First-principles data

[r2SCAN+rVV10] B1 MgS: cell volume per atom = 17.5 Å³/atom; vs measured: volume = 17.61 Å³/atom (diffraction)
[DFT (PBEsol)] β-Al2TiO5 (Cmcm), -2.4% uniaxial strain along [010]: cell volume per atom = 10.0 Å³/atom
[r2SCAN+rVV10] cesium sodium plutonium chloride (Cs3NaPu2Cl9) (P-3m1, No. 164): cell volume per atom = 32.5 Å³/atom
[vdW-DF2] scheelite-type O4PbW: cell volume per atom = 16.4 Å³/atom; vs measured: volume = 15.28 Å³/atom (diffraction)
[rigid-ion Morse (force field)] zinc titanium oxide (ZnTiO3) (R32, No. 155): cell volume per atom = 10.3 Å³/atom
[r2SCAN+U] calcium yttrium molybdenum oxide (CaYMo2O6) (Pm, No. 6): cell volume per atom = 12.3 Å³/atom
[PET-OMat-S (machine-learned potential)] neptunium selenide (Np2Se5) (P42/nmc, No. 137): cell volume per atom = 23.0 Å³/atom; vs measured: volume = 22.57 Å³/atom (100 K, diffraction)
[DFT (PBEsol)] intermetallic CaLa2Cu (P4/mmm, No. 123): cell volume per atom = 30.9 Å³/atom